DFT results

ZnSe [C222, no. 21]; r²SCAN; a: 3.966 Å; b-axis length: 6.866 Å; c-axis lattice parameter: 9.085 Å; D_calc: 5.813 g/cm^3; average nearest-neighbor distance: 2.495 Å; average distance from Se to its 4 nearest neighbors: 2.495 Å; vs experiment: ZnSe (F-43m): density 5.26 g/cm³ (theoretical density)
GaB2N2P [I-4m2], +1.2% biaxial strain in the (001) plane; GGA-PBEsol; a: 3.011 Å; c-axis lattice parameter: 12.83 Å; D_calc: 4.292 g/cm^3; average nearest-neighbor distance: 1.785 Å; shortest Ga–neighbor distance in the first coordination shell: 1.925 Å; maximum first-shell bond length around gallium: 1.925 Å
Mn2SiO4 [Pnma]; optB86b-vdW; a: 10.502 Å; b-axis length: 6.252 Å; c-axis lattice parameter: 4.908 Å; vs experiment: a = 10.6, b = 6.258, c = 4.903 Å (diffraction, on the paper's own axes)
In3AlPAs3 [Pmm2], at 2 GPa; r²SCAN; a: 4.153 Å; b-axis length: 4.167 Å; c-axis lattice parameter: 11.79 Å; D_calc: 5.104 g/cm^3; average nearest-neighbor distance: 2.527 Å
Cs2PbBr3I [I4mm, no. 107]; r²SCAN; a: 5.912 Å; c-axis lattice parameter: 18.79 Å; D_calc: 4.246 g/cm^3; average nearest-neighbor distance: 3.218 Å; ⟨dNN⟩ for Br: 2.959 Å
KSrBrI2 [Cmcm, no. 63], S_Br defect, 25% S doping; HSE06; a: 4.765 Å; b-axis length: 15.64 Å; c-axis lattice parameter: 11.21 Å; mean dopant–neighbour distance over the 4 closest atoms: 3.203 Å; per-atom volume change ΔV/V0: -0.199 %
Zr3SnSe6Te2 [P1, no. 1], 2 GPa; r2SCAN+D3(BJ); a: 6.641 Å; b-axis length: 7.659 Å; c-axis lattice parameter: 7.611 Å; D_calc: 5.886 g/cm^3; average nearest-neighbor distance: 2.684 Å; shortest Se–neighbor distance in the first coordination shell: 2.611 Å
Hg3BiI3 [Pm]; r²SCAN; a: 7.510 Å; b-axis length: 5.138 Å; c-axis lattice parameter: 7.574 Å; D_calc: 6.927 g/cm^3; average nearest-neighbor distance: 2.852 Å; β angle of the conventional unit cell: 102.2 degrees
β-CdTeO3; PBE0; a: 7.564 Å; b-axis length: 14.532 Å; c-axis lattice parameter: 11.117 Å; vs experiment: a = 7.458, b = 14.522, c = 11.046 Å (293 K, diffraction, on the paper's own axes)
SnGe8Si3 [P3m1]; r²SCAN; a: 4.006 Å; c-axis lattice parameter: 19.88 Å; D_calc: 4.713 g/cm^3; average nearest-neighbor distance: 2.440 Å
1T-CrTe2; PBE+U; a: 4.052 Å; c-axis lattice parameter: 5.743 Å; vs experiment: a = 3.782, c = 6.02 Å (single crystal, 120 K, single-crystal X-ray diffraction)
Mo2Ru3 [P3m1, no. 156], 12 GPa; r²SCAN; a: 2.711 Å; c-axis lattice parameter: 21.83 Å; D_calc: 11.84 g/cm^3; average nearest-neighbor distance: 2.654 Å; shortest Ru–neighbor distance in the first coordination shell: 2.622 Å; maximum first-shell bond length around ruthenium: 2.711 Å